Formula, Space group, measured, Method, Remark, Result
dysprosium chromite, Pnma, "band gap = 3.28 eV (powder, UV-Vis diffuse reflectance)", HSE06, 4f levels left out, calculated smallest direct gap 4.50 eV
MnSc₂Zn₃, P6₃/mmc, -, r2SCAN, -, ρλ along the worst axis 20.8 ×10⁻¹⁶ Ω m²; transport spin polarisation 20 %